The first ionisation energy is 1312 kJ/mol for H, 2372 kJ/mol for He, 520 kJ/mol for Li and 900 kJ/mol for Be.